Computed values

formula  symmetry  case  functional  remark  calculated electronic band gap [eV]  measured
Ta4W3  Fmmm  -  BEEF-vdW  -  0.00  -
TiPN$_{3}$  No. 38  -  HSE06 hybrid DFT  -  1.73  -
Y$_{2}$InGa$_{2}$N$_{5}$  No. 107  same cell size and shape as Sc$_{2}$InGa$_{2}$N$_{5}$  r2SCAN+rVV10  -  0.71  -
In$_{4}$Ga$_{2}$Se$_{5}$S  No. 156  under uniaxial strain of +2.4% in the [1-100] direction, other dimensions fixed  rev-vdW-DF2  doubtful: the gap is so narrow that the bands may be crossed or inverted  0.06  -
C4H8N3O4P  P1  -  r2SCAN meta-GGA  -  3.77  -
MgMoN$_{2}$  No. 194  ε$_{biax}$ = +1.6% in the (11-20) plane  HSE06 hybrid DFT  -  1.32  -
Na$_{2}$AcIO$_{6}$  No. 14  -  HSE06 hybrid DFT  -  4.50  -
Rb$_{2}$BaSrCl$_{6}$  No. 14  -  HSE06 hybrid DFT  -  6.69  -
MgSiTeO$_{6}$  No. 163  -  HSE06 hybrid DFT  -  5.22  -
CaCdO$_{2}$  No. 62  -  HISS  -  2.77  Cd0.5Ca0.5O (alloy, Fm-3m): optical gap = 2.83 eV
Ba2Sb2O5  P21/c  -  DD-PBE0+SOC  -  3.24  -
CsRb2MoCl8  P2/m  -  HSE06 hybrid DFT  -  0.00  -
LiBeZrAu  F-43m  -  evGW0@PBEsol  -  1.16  -
Lu$_{x}$Bi$_{1-x}$VO$_{4}$ (x = 0.125)  No. 141  randomly mixed alloy  HSE06 hybrid DFT  -  3.88  -
Cu$_{5}$Co$_{7}$  No. 156  -  PBEsol+SOC  -  0.00  -
Sn$_{7}$SiC$_{4}$  No. 156  -  DFT-LDA  -  0.00  -